DFT results

| Crystal | Space group | Case | Theory | Remark | Result | experiment |
|---|---|---|---|---|---|---|
| Br2 Se2 U1 | #12 | - | r²SCAN+rVV10 | - | E_hull 0.0 meV/atom; cohesion energy 4.19 eV per atom; ρ 5.99 g/cm³; heat of formation with spin-orbit effects included -1.310 eV per atom | - |
| iron vanadium oxide FeV2O6 | #12 | - | r²SCAN+U | - | hole effective mass along [010] 10 m₀ | - |
| MgS | F-43m | Li on Mg's site | r²SCAN with HSE06 band edges | - | E_ZPL (electron capture, initial charge 0) 3.05 eV; relaxation energy E_rel (electron capture, initial charge 0) 0.88 eV; avg. phonon energy (e⁻ capture at q = 0) 32 meV; lower limit on the Huang–Rhys factor for electron capture by a center of charge 0 27.2; classical CC-diagram barrier to nonradiative electron trapping by a defect of charge 0 1.34 eV; PL band maximum ħω_max for radiative capture of a CBM electron in charge state 0 2.17 eV | - |
| S6 Sn1 Te2 | #12 | - | r²SCAN+rVV10 shifted to the HSE06 gap | - | principal refractive index at 589 nm (31° from a) 3.67; principal index of refraction at λ = 589 nm with vibration direction 42° from c 4.49; index of refraction for b-polarized light (589 nm) 4.83 | - |
| C1 N1 Ta4 | #12 | - | r2SCAN meta-GGA | - | free-carrier plasma energy without interband screening 5.58 eV; lowest bare plasma energy over all polarisations 5.26 eV; lowest plasmon excitation energy 22.44 eV; αs (opaque sample) 43 %; visible light transmission (VLT) through a 10 nm film 24 %; spectral extent of optical hyperbolicity 0.00 eV | - |
| intermetallic Pd3Cd | #221 | - | DFT (PBEsol) | doubtful | average vF 3.351 10⁵ m/s | - |
| Ag2 Mg1 S4 Si1 | #82 | antisite Mg on the Ag sublattice (MgAg), 2a site (0, 0, 0), most favorable growth conditions for the defect | r²SCAN with HSE06 band edges | - | formation energy with the Fermi level at midgap 0.81 eV | - |
| α-Cr | - | - | r²SCAN+D3 | - | volume 12.7 Å3/atom | volume 11.99 Å³/atom (diffraction) |
| P2 Pt1 Si3 | #1 | P-site Se (SeP), 1a site (0.44, 0.68, 0.33), most favorable growth conditions for the defect | r²SCAN with HSE06 band edges | further charges may be stable | formation energy in the +1 charge state with the Fermi level at the valence band maximum 0.11 eV; formation energy in the 0 charge state with the Fermi level at the valence band maximum 1.12 eV | - |
| rubidium thallium bromide RbTl5Br6 | #12 | - | r²SCAN with spin–orbit coupling | - | valence-band spin splitting Δv 0.00 meV; valence-band spin-splitting constant 0.00 eV Å; conduction-band spin splitting 0.00 meV; k-linear conduction-band spin-splitting coefficient 0.00 eV Å | - |
| intermetallic CrPt9Zn2 | #123 | - | r2SCAN meta-GGA | - | Cr 3d PDOS at EF (states/eV/Cr atom) 1.16; Pt 5d PDOS at EF (states/eV/Pt atom) 0.88; Zn 3d PDOS at EF (states/eV/Zn atom) 0.011 | - |
| InSiO3 | P-31m | - | r2SCAN meta-GGA | - | oxygen electric field gradient (Vzz) -7.53 ×10²¹ V/m²; EFG asymmetry parameter η at the O site 0.15; magnitude of e²qQ/h at the O site 4.66 MHz; highest nuclear quadrupole resonance frequency of oxygen 1.39 MHz | - |
| Cu1 F6 Ge1 | #2 | neutral Cu vacancy (VCu), 32-atom supercell | HSE06 hybrid DFT | - | computed largest energy gap near the Fermi level 3.171 eV; computed E_LUMO − E_HOMO 0.049 eV; net spin magnetisation per cell 5 μ_B; max. atomic spin moment ms 1.316 μ_B | - |
| intermetallic Au8Zn | #139 | - | r2SCAN meta-GGA | - | R at λ = 450 nm 39 %; R at λ = 550 nm 72 %; R at λ = 633 nm 88 %; R at λ = 650 nm 89 % | - |
| intermetallic Y2PtCu | #26 | - | r2SCAN meta-GGA | - | spectral extent of optical hyperbolicity 0.00 eV; mean imaginary dielectric constant ε₂ due to interband transitions at wavelengths of 800 to 2500 nm 42 | - |
| intermetallic FeIr3 | #221 | P at infinite dilution | r2SCAN meta-GGA | it replaces Ir; with a chemical potential of -0.03 eV for the replaced atom | dissolution energy from the elemental solute 0.21 eV | - |
| tetragonal SrTiO3 | I4/mcm | - | PBEsol+U | - | volume 12.0 Å3/atom | volume 11.84 Å³/atom (diffraction) |
| Cd1 H1 K2 Sb1 | #11 | - | r²SCAN+rVV10 | - | energy separation between the two highest valence bands 0.09 eV | - |
| platinum tin selenide PtSnSe4 | #12 | - | r²SCAN+rVV10 | - | conduction-band effective mass 0.54 m₀ | - |
| lanthanum nickel rhodium arsenide La3Ni2Rh2As4 | #164 | - | r2SCAN meta-GGA | - | volume 20.4 Å3/atom | - |
| P42/mnm GeO2(100) on Pm-3m BaZrO3(100), fit 2 | - | - | r²SCAN+rVV10 | - | ideal work of separation (W_sep) 0.636 J/m²; minimum distance across the interface d_min 2.41 angstrom; interfacial dipole shift 0.0464 eV | - |
| thallium copper nickel fluoride Tl2CuNiF6 | #123 | - | r²SCAN+U | - | E_hull 22 meV/atom; ρ 7.77 g/cm³; heat of formation with spin-orbit effects included -1.995 eV per atom | - |
| rubidium iron molybdenum oxide RbFeMo2O8 | #164 | - | r²SCAN+U shifted to the HSE06 gap | - | index of refraction at 589 nm for light polarized perpendicular to the c-axis 1.95; c-axis refractive index at 589 nm 1.96 | - |
| Cs3Rb2NpS6 | C2/m | - | r²SCAN+rVV10 | - | upper limit of the phonon spectrum 339 cm^-1 | - |